Formula; Space group; Case; Theory; Remark; Volume [Å³/atom]; experiment
orthorhombic BaCa₂MgSe₄; Cmcm, no. 63; -; r2SCAN+rVV10; -; 27.8; -
monoclinic Rb₃PuBr₇; Cm, no. 8; -; r2SCAN+U; -; 40.7; -
monoclinic PNO₂Cl₆; C2/m, no. 12; -; DFT-LDA; -; 19.0; -
tetragonal MgCdS₂; P-4m2, no. 115; -; DFT-LDA; -; 22.9; -
tetragonal Rb₂NaZrOF₅; I4mm, no. 107; -; optPBE-vdW; -; 17.1; -
cubic Au₃In; Pm-3m, no. 221; -; r2SCAN meta-GGA; -; 18.4; Au3In (Pmmn): volume 17.98 Å³/atom (diffraction)
rhombohedral Co₂Pt₂Cu₃; R3m, no. 160; -; EAM (force field); -; 12.3; -
Y2Ni3Rh; R-3m; -; r2SCAN meta-GGA; -; 15.7; -
rhombohedral W₂Co₃Cu; R-3m, no. 166; -; mBEEF; -; 12.2; -
trigonal Fe₃Ni₂; P-3m1, no. 164; -; MACE-MPA-0 (machine-learned potential); -; 13.2; -
Ti9O17; P-1; -2% biaxial strain in the (010) plane; DFT (PBEsol); -; 10.1; unstrained Ti9O17 (P-1): volume 10.45 Å³/atom (diffraction)
hexagonal La(SH)₃; P6₃/m, no. 176; -; r2SCAN meta-GGA; -; 17.8; -
Lu4AsTe3; Cmmm; at 1.5 GPa; PET-OMAD-S (machine-learned potential); doubtful: it relaxed to a cell whose proportions differ from the given one's by over 8%; 25.4; -
orthorhombic La₂Mg₄FeCu; Amm2, no. 38; -; r2SCAN meta-GGA; -; 23.5; -
cubic InI; Fm-3m, no. 225; -; r2SCAN meta-GGA; -; 42.4; InI (Cmcm): volume 37.20 Å³/atom (diffraction)
WC-type RuB; -; external pressure of 1.5 GPa; rSCAN; -; 10.0; -
hexagonal SrAg₃Si₂; P6/mmm, no. 191; -; r2SCAN meta-GGA; -; 20.1; -
Ca2PtZn5; Cmcm; -; r2SCAN meta-GGA; -; 19.1; -
tetragonal Li₂YPuF₈; I-4, no. 82; -; r2SCAN meta-GGA; -; 12.6; -
NaUSb2S6; R3; -; r2SCAN+rVV10; -; 26.1; -
Zn2MoO5; P-1; -; r2SCAN meta-GGA; -; 12.5; -
orthorhombic Ni₆RhZn; Fmmm, no. 69; -; r2SCAN meta-GGA; -; 11.3; -
cubic Mg₃ZnN; Pm-3m, no. 221; -; r2SCAN+rVV10; -; 15.2; -
rhombohedral Bi₄Rh₃IrS₄; R3, no. 146; -; r2SCAN meta-GGA; -; 19.7; -